DFT results

r²SCAN run on Y-Fe-Al-Sn compound Y3FeAl3Sn2 (space group No. 189) finished: electric field gradient Vzz at Y = -1.44 ×10²¹ V/m², quadrupole asymmetry parameter for yttrium = 0.95, electric field gradient Vzz at Fe = -1.96 ×10²¹ V/m², quadrupole asymmetry parameter for iron = 0.00, electric field gradient Vzz at Al = -2.52 ×10²¹ V/m², quadrupole asymmetry parameter for aluminum = 0.14
r²SCAN run on hexagonal NbSi2 finished: thermal expansion coefficient along the a axis at room temperature = 7.4 ppm/K, αb (300 K) = 7.4 ppm/K, linear thermal expansion coefficient along the c axis at room temperature = 7.3 ppm/K [expt.: linear thermal expansion coefficient 11.7 10⁻⁶/K (hexagonal), linear thermal expansion coefficient 8.4 10⁻⁶/K (298 K)]
r²SCAN run on Ca-Zn-Al compound Ca3Zn3Al (space group No. 63) finished: N(EF) = 0.52 per eV per atom
r2SCAN+rVV10 run on C11H11N3O2S (space group No. 2) finished: elastic constant C45 = 0.7 GPa, elastic constant C46 = -0.2 GPa, elastic constant C56 = 1.5 GPa
r²SCAN run on LaCu3Si2 (space group C2/m) finished: elastic constant C11 = 175 GPa, elastic constant C12 = 63.9 GPa, elastic constant C13 = 102 GPa, elastic constant C22 = 189 GPa, elastic constant C23 = 78.4 GPa, elastic constant C33 = 166 GPa
r²SCAN run on Ca5Pd6P6 (space group Pmma) finished: elastic constant C44 = 50.6 GPa, elastic constant C55 = 36.7 GPa, elastic constant C66 = 35.2 GPa
r²SCAN run on AlInCu2Pt2Zr2 (space group No. 115) finished: N(EF) = 0.36 per eV per atom
r²SCAN run on zirconium selenide Zr2Se (space group No. 129) finished: ε′(633 nm) = 5.8, dielectric loss factor ε″ at 633 nm wavelength = 17
r²SCAN run on Nb2Mo (space group I4/mmm), (102) surface finished: work function Φ = 4.17 eV
r2SCAN+rVV10 shifted to the HSE06 gap run on silver niobium chloride AgNbCl6 (space group No. 12) finished: refractive index in the long-wavelength limit = 2.18, electronic dielectric constant = 4.76, optical constant n at 589 nm = 2.38, Δn(λ → ∞) = 0.154, optical anisotropy Δn (589 nm) = 0.207, photon energy at which the direct absorption coefficient reaches 1 μm⁻¹ = 2.57 eV
r2SCAN+U+rVV10 run on thallium silver copper chloride Tl2AgCuCl6 (space group No. 139) finished: centroid of the occupied Cu 3d PDOS (EF = 0) = -3.56 eV, number of 3p electrons per chlorine atom in filled states = 5.5, centroid of the occupied Cl 3p PDOS (EF = 0) = -2.52 eV
HSE run on cesium cadmium chloride Cs4CdCl6 (space group No. 167) finished: calculated minimum direct energy gap = 5.48 eV, calculated fundamental gap including spin–orbit effects = 5.43 eV
HSE run on lithium plutonium vanadium sulfide Li3Pu3VS8 (space group No. 166) finished: calculated band gap in one spin channel = 3.11 eV
r²SCAN run on lanthanum copper aluminum selenide LaCu2AlSe4 (space group No. 152) finished: calculated minimum direct energy gap = 1.18 eV
r2SCAN+rVV10 run on K4MgCl6 (space group R-3c) finished: electric field gradient Vzz at Mg = -0.02 ×10²¹ V/m², quadrupole asymmetry parameter for magnesium = 0.00, magnitude of the Mg quadrupole coupling constant = 0.095 MHz, maximum magnesium nuclear quadrupole resonance (NQR) frequency = 0.028 MHz, electric field gradient Vzz at Cl = 4.07 ×10²¹ V/m², quadrupole asymmetry parameter for chlorine = 0.31
GGA-PBEsol run on CsAlC2S5O (space group P1) finished: E_form = -0.54 eV atom⁻¹
r²SCAN run on iron nickel silicide Fe2NiSi (space group No. 225), (100) face finished: surface energy γ = 1.79 J/m2
r2SCAN shifted to the HSE06 gap run on AgZn2AlSe4 (space group I-42m) finished: refractive index perpendicular to the c axis at 589 nm = 2.65, c-axis refractive index at 589 nm = 2.66
r²SCAN run on B2 CoFe (space group Pm-3m), Li substituting for Fe, 1 in 16 finished: cell length a = 2.832 Å, avg. dopant–NN distance (8 neighbors) = 2.481 Å, atomic volume change ΔΩ/Ω0 = -0.707 %
HSE run on strontium nickel silicide SrNiSi (space group No. 14) finished: calculated band gap = 0.00 eV
rMS-RPBEl run on Hf2ZrGa3Al6 (space group Fmmm), at 6 GPa finished: calculated band gap = 0.00 eV
r²SCAN run on Li2Tl(CO3)(PO4) (space group P21/m) finished: E_above_hull = 56 meV atom⁻¹, cohesive energy = 4.87 eV atom⁻¹, mass density = 4.26 g cm⁻³, formation energy with SOC = -1.853 eV atom⁻¹
HSE run on lanthanum magnesium tungsten oxide La2MgWO6 (space group No. 2) finished: largest sphere-integrated W moment magnitude = 0.85 μB
HSE run on WN (space group P63mc) finished: mean atomic volume = 10.0 Å^3/atom [expt.: WN (P-6m2): volume 10.23 Å³/atom (diffraction)]